First-principles data

ZrYAs₂ (space group C2/m, No. 12) by r²SCAN => lattice constant a 6.865 Å, lattice constant b 3.963 Å, lattice constant c 6.928 Å, density 6.161 g/cm³, mean distance to the nearest neighbour 2.786 Å, mean distance from As to its 6 nearest neighbours 2.813 Å
InGeP (space group P6₃mc, No. 186), -4.5% biaxial strain in the (11-20) plane by GGA-PBEsol => lattice constant a 3.589 Å, density 5.953 g/cm³, mean distance to the nearest neighbour 2.552 Å, shortest distance from In to its first shell of neighbours 2.812 Å, strain normal to the (11-20) plane 5.819 %
CrF₂ (space group P2₁/c, No. 14) by vdW-DF3-opt2 => lattice constant a 3.604 Å, lattice constant b 4.643 Å, lattice constant c 5.488 Å, cell angle β 121.11 degrees [measured: a = 3.505 Å (diffraction cell quoted from ICSD 31827, on the paper's own axes)]
rutile-type ZrO₂, at 4 GPa by r²SCAN => lattice constant a 4.834 Å, lattice constant c 3.249 Å, density 5.391 g/cm³, mean distance to the nearest neighbour 2.089 Å, shortest distance from O to its first shell of neighbours 2.089 Å, longest distance from O to its first shell of neighbours 2.099 Å [measured: ZrO2 (monoclinic, P21/c) at ambient pressure: density 5.65 g/cm³]
L10 CuAu (space group P4/mmm, No. 123), substitutional Ge on the Au site (GeAu), 25% Ge by r²SCAN => lattice constant a 2.832 Å, lattice constant c 3.593 Å, mean distance from the doped site to its 12 nearest neighbours 2.738 Å, change in volume per atom -0.824 %
MgLiCsO₂ (space group C2/m, No. 12) by HSE => lattice constant a 10.91 Å, lattice constant b 3.478 Å, lattice constant c 8.910 Å, density 4.231 g/cm³, mean distance to the nearest neighbour 2.187 Å, β of the conventional cell 114.4 °
Pt₂S₂SeTe (space group P2₁/m, No. 11), at 2 GPa by r2SCAN+D3(BJ) => lattice constant a 4.989 Å, lattice constant b 3.722 Å, lattice constant c 12.83 Å, density 9.216 g/cm³, mean distance to the nearest neighbour 2.451 Å, shortest distance from Te to its first shell of neighbours 2.614 Å
columbite-type Nb₂MgO₆ by r2SCAN+D3 => lattice constant a 14.177 Å, lattice constant b 5.691 Å, lattice constant c 5.013 Å [measured: a = 14.188, b = 5.7, c = 5.033 Å (diffraction, on the paper's own axes)]
Bi₂InAu₂ (space group P2₁/m, No. 11), -1.6% biaxial strain in the (100) plane by GGA-PBEsol => lattice constant a 5.928 Å, lattice constant b 4.443 Å, lattice constant c 9.647 Å, density 12.12 g/cm³, mean distance to the nearest neighbour 2.807 Å, shortest distance from Au to its first shell of neighbours 2.757 Å
YPdAu4 (space group F-43m) by r²SCAN => lattice constant a 7.708 Å, density 14.26 g/cm³, mean distance to the nearest neighbour 2.875 Å
Ag₂MgAsS₄ (space group I-4, No. 82) by r²SCAN => lattice constant a 5.818 Å, lattice constant c 10.93 Å
magnesite (MgCO₃) (space group R-3c, No. 167) by vdW-DF3-opt2 => lattice constant a 4.657 Å, lattice constant c 14.940 Å [measured: a = 4.637, c = 15.023 Å (diffraction)]
Au3Cu (space group Pm-3m), Pt substituting for Au, 1 in 24 by r²SCAN => lattice constant a 4.003 Å, mean distance from the doped site to its 12 nearest neighbours 2.804 Å, change in volume per atom -0.651 %
Ga₂In₃B₂P₇ (space group R3m, No. 160) by r²SCAN => lattice constant a 3.818 Å, lattice constant c 66.79 Å, density 4.269 g/cm³, mean distance to the nearest neighbour 2.243 Å
Ga₂InAs₃ (space group C222₁, No. 20) by r²SCAN => lattice constant a 5.826 Å, lattice constant b 17.40 Å, lattice constant c 5.811 Å, density 5.402 g/cm³, mean distance to the nearest neighbour 2.488 Å
Cs₂SO₄ (space group Pnma, No. 62) by AM05 => lattice constant a 8.437 Å, lattice constant b 6.276 Å, lattice constant c 11.050 Å [measured: a = 8.239, b = 6.256, c = 10.937 Å (diffraction, on the paper's own axes)]